The element Bk has a first ionisation energy of 598 kJ/mol. The measured first ionisation energy of barium (Ba) is 503 kJ/mol. Uranium (U)'s first ionisation energy is 598 kJ/mol. The element rubidium (Rb) has a first ionisation energy of 403 kJ/mol. In the gas phase, boron (B) has a first ionisation energy of 801 kJ/mol as a free atom. Rhodium (Rh)'s first ionisation energy is 720 kJ/mol. Tables give the first ionisation energy of Es as 614 kJ/mol. The element molybdenum (Mo) has a first ionisation energy of 684 kJ/mol. Tables give the first ionisation energy of francium (Fr) as 393 kJ/mol. The element radium (Ra) has a first ionisation energy of 509 kJ/mol.